Simulation summary

formula; symmetry; experiment; theory; result
Ni6Cu3Zn; Cm, #8; -; r2SCAN; "magnetisation 0.30 T; spin polarisation at Fermi level -53 %"
MoNi6Cu; P4/mmm; -; r2SCAN; "magnetisation 0.060 T; spin polarisation at Fermi level -59 %"
Ni(SO4)2; R3, #146; -; r²SCAN+U; magnetisation 0.21 T
K3MnCl6; P21/c, #14; -; r²SCAN+U+rVV10; magnetisation 0.17 T
RbCr3O5; C2/m, #12; -; r²SCAN+U; magnetisation 0.33 T
Sr3Sn2; P4/mbm, #127; -; r2SCAN; "magnetisation 0.036 T; spin polarisation at Fermi level 68 %"
CoRh2InB; P4/mmm, #123; -; r2SCAN; "magnetisation 0.024 T; spin polarisation at Fermi level 1 %"
AgUBr6; P-31m, #162; -; r²SCAN+rVV10; magnetisation 0.045 T
Nb2Co3Ga; P63/mmc, #194; -; r2SCAN; "magnetisation 0.91 T; spin polarisation at Fermi level -10 %"
6H-BaRuO3; P63/mmc, #194; BaRuO3 (3C cubic perovskite, Pm-3m): saturation moment per atom 0.16 μB; r2SCAN; "magnetisation 0.35 T; spin polarisation at Fermi level -100 %"
Np2H2I3Cl; P3m1, #156; -; r²SCAN+rVV10; magnetisation 0.44 T
Cs2IrI2Cl4; I4/mmm, #139; -; r²SCAN+rVV10; "magnetisation 0.041 T; spin polarisation at Fermi level -99 %"
V3Co4Ga; P4/mmm, #123; -; r2SCAN; "magnetisation 0.74 T; spin polarisation at Fermi level 96 %"
AgRh2F11; I4/mcm, #140; -; r2SCAN; "magnetisation 0.23 T; spin polarisation at Fermi level -100 %"
Cs2Li2SrF7; C2/m, #12; -; r2SCAN; "magnetisation 0.063 T; spin polarisation at Fermi level -100 %"
KBiCuCl6; C2, #5; -; r²SCAN+rVV10; magnetisation 0.045 T